Computed values

Formula & Symmetry & System & Functional & Result & measured \\
\hline
stishovite (silica) (SiO2) & - & - & DFT-PBEsol & entropy (298.15 K) 25.440 J/(mol K) & standard entropy 24 J/(mol K) (polycrystal, 298.15 K, thermal relaxation calorimetry) \\
HgY & Pm$\bar{3}$m, no. 221 & - & DFT-PBEsol & orientation-averaged linear thermal expansion coefficient α$_L$(300 K) 13.46 ×10⁻⁶ K⁻¹; thermodynamic Grüneisen parameter γ$_{th}$ at 300 K 1.770; C$_P$(T = 300 K) 51.50 J/(mol K); entropy (298.15 K) 100.60 J/(mol K) & - \\
NaAu2 & Fd-3m & element: Au & PBEsol, harmonic & PBEsol first phonon gap edge ratio (upper/lower, 1 if gapless) 1.16; E$_{ZPE}$ from PBEsol phonons 20.4 meV atom⁻¹; PBEsol vibrational entropy S$_{vib}$ at 298 K 131.4 J/(mol K); mean vibration frequency ⟨ω⟩ of gold atoms with the PBEsol functional 93 cm⁻¹; Au-sublattice mean force constant with the PBEsol functional 125 N/m; PBEsol rms displacement of Au along one axis at 0 K 0.0343 Å & - \\
alpha-lithium aluminate (LiAlO2) & - & - & PET-OMAD-S (machine-learned potential) & minimum optical phonon frequency ω$_{min}$ at the Γ point (imaginary modes negative) 242.5 cm⁻¹; orientation-averaged linear thermal expansion coefficient α$_L$(300 K) 12.56 ×10⁻⁶ K⁻¹; basal-plane linear expansion coefficient α$_⊥$ at 300 K 12.58 ×10⁻⁶ K⁻¹; linear thermal expansivity along c at 300 K 12.54 ×10⁻⁶ K⁻¹; thermodynamic Grüneisen parameter γ$_{th}$ at 300 K 1.400; C$_P$(T = 300 K) 70.60 J/(mol K) & heat capacity 67.83 J/(mol K) (α, 298.15 K); LiAlO2 (phase not stated): linear thermal expansion coefficient 12.4 10⁻⁶/K (298 to 1273 K); LiAlO2 (γ, P41212): linear thermal expansion coefficient 15 10⁻⁶/K (single crystal, along c) \\
ZnBaAsH & P4/nmm, no. 129 & temperature: 300 & PET-OMat, anharmonic (SCPH), at 300 K, on a structure that the potential relaxed and DFT didn't & SCPH atomic volume at 300 K using a machine learning interatomic potential 22.28 Å3/atom; vibrational entropy at 300 K by SCPH in a learned potential 131.6 J/(mol K) & - \\
In$_4$Au$_3$La & P4/mmm, no. 123 & element: La & r2SCAN, harmonic & high-to-low edge ratio of the lowest-lying vibrational band gap at the r2SCAN level (1 if no gap opens) 1; r2SCAN zero-point vibrational energy 17.5 meV atom⁻¹; phonon entropy at 298 K calculated with r2SCAN 384.8 J/(mol K); La phonon band center from r2SCAN 67 cm⁻¹; lanthanum mean force constant ⟨F⟩ calculated with r2SCAN 38 N/m; r2SCAN rms vibrational amplitude of La per Cartesian direction at 0 K 0.0439 Å & - \\
Ta$_4$Sc$_2$O$_2$Se$_{11}$ & P$\bar{1}$, no. 2 & - & r2SCAN+rVV10, harmonic & first phonon bandgap edge ratio f$_{upper}$/f$_{lower}$ from vdW-corrected r2SCAN (1 when no gap exists) 2.2; r2SCAN zero-point vibrational energy 33.4 meV atom⁻¹; phonon entropy at 298 K calculated with r2SCAN 665 J/(mol K) & - \\
Zr$_2$B$_2$S & P6$_3$/mmc, no. 194 & - & PBEsol, harmonic, at constant volume & constant-volume heat capacity at 298 K (PBEsol, harmonic approximation) 93.5 J/(mol K) & - \\